Calculations on ZrPtSn (space group F-43m) with r2SCAN meta-GGA yield an average Bader charge of Zr of 1.76 e, an average Bader charge of Pt of -1.92 e and an average Bader charge of Sn of 0.16 e. Calculations on full-Heusler Fe2TaAl with r2SCAN meta-GGA yield a Fröhlich polaron constant α of conduction electrons of 0.283, an e⁻ polaron binding energy of 12 meV, a hole Fröhlich coupling constant of 0.250, a hole polaron stabilization energy of 10 meV, a hole polaron effective mass of 0.82 m_0 and an average LO phonon energy of 41 meV. Calculations on LaZnAl3 (space group I4mm) with r2SCAN meta-GGA yield a shear modulus μ of 52.1 GPa, an E-modulus of 128 GPa, a Poisson's ratio of 0.22, a crystallographic density D_x of 4.66 g/cm^3, an inverse volume compressibility of 76.9 GPa and a universal anisotropic index of 0.15. With r2SCAN meta-GGA, we obtain for Mg3Pt2Sn (space group Pmc2_1) a DOS(E_F) of 0.36 per eV per atom. Calculations on a statistically disordered mixed crystal of MgTe0.979O0.021 (space group P6_3mc) with r2SCAN+rVV10 yield a ΔH_f of -1.05 eV atom⁻¹. Calculations on a statistically disordered mixed crystal of Co0.5Zn0.5TiO3 (space group R-3) with r2SCAN+U yield an average sphere-integrated spin moment magnitude per Co atom of 2.59 μB. With r2SCAN with HSE06 band edges, we obtain for a Sb/ZnS(110) stack (remark: this method failed a lab check: a barrier's change between two contacts on one III–V crystal; this method failed a lab check: a barrier's change between two nitrides or other such compounds on Si or Ge) an electron barrier height of 1.39 eV and a hole barrier height of 1.97 eV. With r2SCAN meta-GGA, we obtain for Mg2FeRuP2 (space group Ibam) a Fe–P nearest-neighbor distance of 2.29 Å, a Ru–P nearest-neighbor distance of 2.37 Å and a Mg–P nearest-neighbor distance of 2.61 Å. With r2SCAN meta-GGA, we obtain for Zr5C4O (space group Immm) a N_4d(E_F) of Zr in states/(eV·Zr atom) of 0.29, a N_2p(E_F) of C in states/(eV·C atom) of 0.10 and a N_2p(E_F) of O in states/(eV·O atom) of 0.059. With M05, we obtain for lanthanum oxide bromide (space group P4/nmm) a calculated bandgap of 6.45 eV. In the lab, LaOBr (P4/nmm) shows an optical gap of 5.35 eV (powder, diffuse reflectance edge). With r2SCAN meta-GGA, we obtain for Bi3O4Cl (space group C2/c) (at 300 K) a third-order anharmonic force in classically sampled thermal configurations as a percent of the harmonic force of 16, a four-phonon percentage of the total scattering rate of heat-carrying phonons of 11 and a percentage contribution of tunneling to thermal conductivity of 23. With r2SCAN meta-GGA, we obtain for MgHg2 (space group I4/mmm) a square root of the c-axis mean-square displacement (MSD) of Mg at 298 K of 0.124 Å, an rms thermal displacement of Mg atoms normal to the c axis at 298 K of 0.194 Å, a square root of the c-axis mean-square displacement (MSD) of Hg at 298 K of 0.124 Å and an rms thermal displacement of Hg atoms normal to the c axis at 298 K of 0.174 Å. With r2SCAN+rVV10, we obtain for C14H20CoCuN4O12 (space group P-1) an elastic constant C24 of 1.6 GPa, an elastic constant C25 of 3.7 GPa, an elastic constant C26 of 8.6 GPa, an elastic constant C34 of -5.8 GPa, an elastic constant C35 of 6.6 GPa and an elastic constant C36 of -2.2 GPa. With HSE06 + spin-orbit coupling, we obtain for Ba2SrBi2 (space group Cmc2_1) an undoped electrical conductivity over relaxation time along the a axis at 600 K of 0.0012 ×10¹⁸ per Ω m s, an undoped electrical conductivity over relaxation time along the a axis at 900 K of 0.041 ×10¹⁸ per Ω m s, a σ_b/τ (undoped, 600 K) of 0.00033 ×10¹⁸ per Ω m s, a σ_b/τ (undoped, 900 K) of 0.011 ×10¹⁸ per Ω m s, a conductivity-to-relaxation-time ratio (undoped, c direction, 600 K) of 0.00063 ×10¹⁸ per Ω m s and a conductivity-to-relaxation-time ratio (undoped, c direction, 900 K) of 0.018 ×10¹⁸ per Ω m s. With r2SCAN meta-GGA, we obtain for Ba4AgTi3O12 (space group Im-3m) a dip position in the reflection spectrum of 620 nm and a reflectance at the dip of 8 %. With r2SCAN meta-GGA, we obtain for Ca2Pt4AgSn3 (space group P-4m2) (remark: elastically unstable) a crystallographic density D_x of 10.2 g/cm^3. Calculations on YMgGaSn (space group Pmmm) with r2SCAN meta-GGA yield a Fermi-level density of states g(E_F) in the presence of SOC of 0.38 per eV per atom. Calculations on a V_{Ag}[0] center in Ag2OF2 (space group C2/m) (4i site at (0.17, 0, 0.86), Ag-rich conditions) with r2SCAN meta-GGA yield a defect formation enthalpy ΔH_f of 0.76 eV. With r2SCAN meta-GGA, we obtain for SrMoSiO6 (space group C2/m) a calculated smallest direct gap of 3.12 eV. Calculations on Cl on O's site next to Mg on Zn's site in wurtzite ZnO (space group P63mc) with r2SCAN meta-GGA yield a lowest total energy found for defects 3.23 Å apart minus that of the nearest pair in the +1 charge state of -0.16 eV, a lowest total energy found for defects 3.79 Å apart minus that of the nearest pair in the +1 charge state of -0.15 eV and a lowest total energy found for defects 4.57 Å apart minus that of the nearest pair in the +1 charge state of -0.13 eV. With r2SCAN with HSE06 band edges, we obtain for amorphous ZrO2 with a crystalline Ti3ScN4 metal gate, interfacial oxygen 2 nm⁻² (remark: a learned potential made the glass; doubtful) a hole barrier height of 3.807 eV. Calculations on Im-3m Nb(110) on P21/c CaTiSiO5(100) with r2SCAN+rVV10 with HSE06 band edges (remark: this method failed a lab check: a barrier's change between two metals on one substrate) yield an electron barrier height of 0.387 eV and a hole barrier height of 4.35 eV. Calculations on Sr3ZrV2O9 (space group C2) with HSE06 hybrid DFT yield an electronic dielectric constant of 4.97, a refractive index of 2.23, a Δn of 0.041, a reflectance R (hν < E_g) of 0.145 and an electronic polarizability α_e of 25.2 Å³ per formula unit. With r2SCAN+rVV10, we obtain for C20H26N4 (space group P-1) an elastic constant C44 of 7.0 GPa, an elastic constant C55 of 10.5 GPa, an elastic constant C66 of 5.0 GPa, an elastic constant C14 of -1.6 GPa, an elastic constant C15 of -4.7 GPa and an elastic constant C16 of 4.1 GPa.